DFT results

famatinite-type InGa3P4 by r2SCAN meta-GGA → shear modulus 50 GPa, Young's modulus 125 GPa
cubic Au3 Hf1 Te4 [P-43m] by r2SCAN+rVV10 → shear modulus 16.3 GPa, Young's modulus 41.9 GPa, Poisson ratio 0.29, density 9.13 g/cm³, hydrostatic bulk modulus 32.5 GPa, universal anisotropy index 0.00
tetragonal Eu1 Ge3 Ir1 [I4mm] by r2SCAN meta-GGA → shear modulus 48.0 GPa, Young's modulus 124 GPa, Poisson ratio 0.30, density 9.48 g/cm³, hydrostatic bulk modulus 102 GPa, universal anisotropy index 0.10 [experiment: bulk modulus 100 GPa (powder, 295 K, synchrotron XRD to 38 GPa in neon)]
MnCo5Ga2 [I4/mmm] by r2SCAN meta-GGA → shear modulus 97 GPa, Young's modulus 248 GPa
orthorhombic Ag1 As1 Mg1 [Pnma] by r2SCAN+rVV10 → shear modulus 19 GPa, Young's modulus 54 GPa
Ba3SiS5 [Pnma] by r2SCAN meta-GGA → shear modulus 23 GPa, Young's modulus 58 GPa